Simulation summary

Cd₂PbSeTe₂ (#156) by DFT-HSE06 (remark: doubtful: it includes the strain energy of another functional's geometry) → formation energy -0.5 eV per atom
FeRuTaZn (#216) by DFT-r2SCAN → log moment slope with log volume 2.29, hydrostatic bulk modulus 193 GPa
TaOBr3 (P42/mnm), Zr on Ta's site by r2SCAN+rVV10, against HSE06's band edges → dopant acceptor level above the valence-band top 0.78 eV, defect's deepest level, from the nearer band edge 0.78 eV
AuCuPd₂ (#123) by PET-OMat-S (machine-learned potential) → lowest optical phonon at the zone centre (negative if imaginary) 105.3 cm⁻¹
Al₆Mg₂Pd (#164) by DFT-r2SCAN → mean Bader charge (Mg) 1.57 e, mean Bader charge (Pd) -3.44 e, mean Bader charge (Al) 0.05 e
B₄V₃ (#71), at T = 600 K by DFT-r2SCAN → frequency below which heat is carried (50%) 156 cm-1, frequency below which heat is carried (90%) 256 cm-1
Al₃GaO₆ (#148), oxygen interstitial, growth conditions giving the lowest defect formation energy by r2SCAN with HSE06 band edges (remark: further charges may be stable) → formation energy with Fermi level in mid gap 4.92 eV
KHF2 (P63/mmc) by DFT-PBEsol (remark: doubtful) → hole mass (harmonic mean over directions) 5.204 m_e
HfO₈Si₂Ti (#119), at T = 600 K by DFT-r2SCAN → cubic forces at classical thermal displacements percent of harmonic 17, four phonon percent of heat carrying phonons scattering 8, tunnelling percent of conductivity 14
SO₂ (sulfur dioxide) (#4) by HSE06+D3(BJ) → computed smallest direct gap 4.539 eV
Al₄MnNi₁₅ (#123) by DFT-r2SCAN → computed band gap 0.0 eV
AsCuO₃ (#51) by r2SCAN+rVV10 → volume 12 Å³ per atom
BrCd₂I₃ (131) surface (#36) by DFT-r2SCAN → surface energy 0.1 J/m²
PtRb₂S₂ (#71) by DFT-r2SCAN → lowest optical phonon at the zone centre (negative if imaginary) 60.04 cm⁻¹, mean electronic relative permittivity 4.922, long-wavelength refractive index (mean over directions) 2.219
Fe₂GeMn₂SiV₂ (#115) by DFT-r2SCAN (remark: metallic, and in good metals electrons carry most of the heat) → bulk over shear modulus 1.68, longitudinal sound speed 7.79 km/s, transverse sound speed 4.49 km/s, mean sound speed 4.99 km/s, Debye temperature 665 K, minimum lattice thermal conductivity 1.9 W/(m K)
purple gold (AuAl₂), ε_biax = -1.5% in the (111) plane by DFT-PBEsol → volume 18 Å³ per atom; vs lab value: unstrained AuAl2 (Fm-3m): volume 18.00 Å³/atom (diffraction)